First-principles data

Pt3SeS5 in R3 was studied in HSE06+D3(BJ), where its calculated smallest direct gap equals 1.505 eV.
tetragonal Al1 Mg2 Na1 S4 in I$\bar{4}$2m (-2.4% biaxial strain in the (100) plane) was studied in AM05, where its calculated smallest direct gap equals 3.449 eV.
Within DD-r²SCANH, rhombohedral Mg2 O6 Sr1 Te1 in R$\bar{3}$ is found to have a calculated smallest direct gap of 7.089 eV.
In experiments on unstrained SiC (3C, F-43m), the smallest direct gap is 6.0 eV (298 K). 27R-carborundum in R3m (+1.6% biaxial strain in the (0001) plane, other dimensions held) was studied in LDA, where its calculated smallest direct gap equals 3.105 eV.
Within r2SCAN, monoclinic C1 O1 Y1 in C2/m is found to have a calculated smallest direct gap of 3.519 eV.
When unstrained Mg1 Te4 Zn3 (alloy, F-43m) is measured, the band gap is 2.4 eV (UV-vis-NIR transmittance). Within HSE06, cubic Mg1 Te4 Zn3 in P$\bar{4}$3m (-1.5% biaxial strain in the (110) plane) is found to have a calculated smallest direct gap of 2.314 eV.
tetragonal F2 Ra2 Te1 in I4/mmm was studied in HLE16, where its calculated smallest direct gap equals 3.649 eV.
Within HSE06, a (11$\bar{2}$0)-oriented rhombohedral F6 Pb1 Pd1 surface in R$\bar{3}$m (11.0 Å film) (remark: doubtful) is found to have a calculated smallest direct gap of 3.568 eV.